Computed values

[r2SCAN meta-GGA] orthorhombic YbPdSn: atomic volume = 22.0 Å^3/atom
[r²SCAN+rVV10] LiLaPo2 (P-3m1): atomic volume = 33.6 Å^3/atom
[a learned potential, quasi-harmonic to first order, on a structure that the potential relaxed and DFT didn't] V14OsSb (Pm-3m): mean linear thermal expansivity at 300 K calculated with a machine-learned force field (MLFF) = 7.5 ppm/°C, average coefficient of linear thermal expansion between 300 and 1000 K from a machine-learned interatomic potential = 8.0 ppm/°C, average Grüneisen parameter at 300 K from a machine-learning potential = 1.48, α_V K_T (300 K, ML potential) = 4.03 MPa/K, MLIP-predicted coefficient of thermal expansion α_a at 300 K = 7.5 ppm/°C, linear thermal expansion coefficient along the b axis at 300 K from a machine-learned potential = 7.5 ppm/°C
[DFT (PBE)] TlFeF4 (I41/a): calculated density = 4.80 g/cm³, decomposition energy ΔE_d (compound minus competing phases) = 26 meV atom⁻¹, E_coh = 4.00 eV per atom
[DFT-LDA] antifluorite Mg2Ge (Fm-3m): Voigt–Reuss–Hill shear modulus = 46.83 GPa, modulus of elasticity (Hill average) = 110.3 GPa, C11 = 120.5 GPa, C12 = 25.21 GPa, C44 = 46.31 GPa [experimental value: shear modulus = 46.9 GPa (single crystal, isotropic average of measured single-crystal elastic constants), C11 = 117.9 GPa, C12 = 23 GPa, C44 = 47 GPa (single crystal, 298 K, adiabatic)]
[at 0 K, the Pockels tensor] Cs2S2O3·H2O (C2/m): largest linear electro-optic coefficient at constant strain = 0.00 pm/V, largest clamped electro-optic figure of merit n³r/ε with ε along the field = 0.00 pm/V, clamped (n³r)_max = 0.0 pm/V
[r²SCAN+rVV10] Hg3Te2Se (P3112): ΔE_f = -0.17 eV per atom
[r2SCAN meta-GGA] Fe2CoSi2 (C2/m): largest atomic magnetic moment = 2.85 μB, net magnetization = 0.67 T, magnitude of the spin polarization at the Fermi level = 90 %, energy of the lowest non-ferromagnetic order relative to the ferromagnetic state = 369.9 meV per magnetic atom
[DFT (PBEsol)] RbN3 (P4/mmm), external pressure of 12 GPa: frequency of the lowest Γ-point optical mode (negative values denote imaginary frequencies) = 167.1 cm^-1
[r2SCAN meta-GGA] Na2TiSi2O7·2H2O (C2): atomic volume = 10.4 Å^3/atom
[DFT (PBEsol)] L12 ScPt3 (Pm-3m), +4.5% axial strain in the [001] direction: DOS near E_F (about ±0.2 eV) = 0.685 states/eV per atom, Fermi-surface average of v_F = 3.803 10⁵ m/s, free-carrier plasma energy averaged over all directions = 4.723 eV, ω_p (basal plane) = 4.757 eV, free-carrier plasma energy in the c direction = 4.653 eV, (ρλ)_avg over directions = 10.34 10⁻¹⁶ Ω m²
[DFT (PBEsol)] MgSiO3 (R-3c): frequency of the lowest Γ-point optical mode (negative values denote imaginary frequencies) = 76.28 cm^-1, relative permittivity ε_r (electronic contribution, averaged over directions) = 3.288, long-wavelength index of refraction (isotropic average) = 1.813, refractive index difference n_e − n_o = 0.004 [experimental value: MgSiO3 (Pbca): electronic permittivity = 2.69 (along b, 60 K, polarised infrared reflectance); MgSiO3 (clinoenstatite): refractive index = 1.66 (at 589 nm, single value); MgSiO3 (enstatite, Pbca): size of the birefringence = 0.01 (at 589 nm)]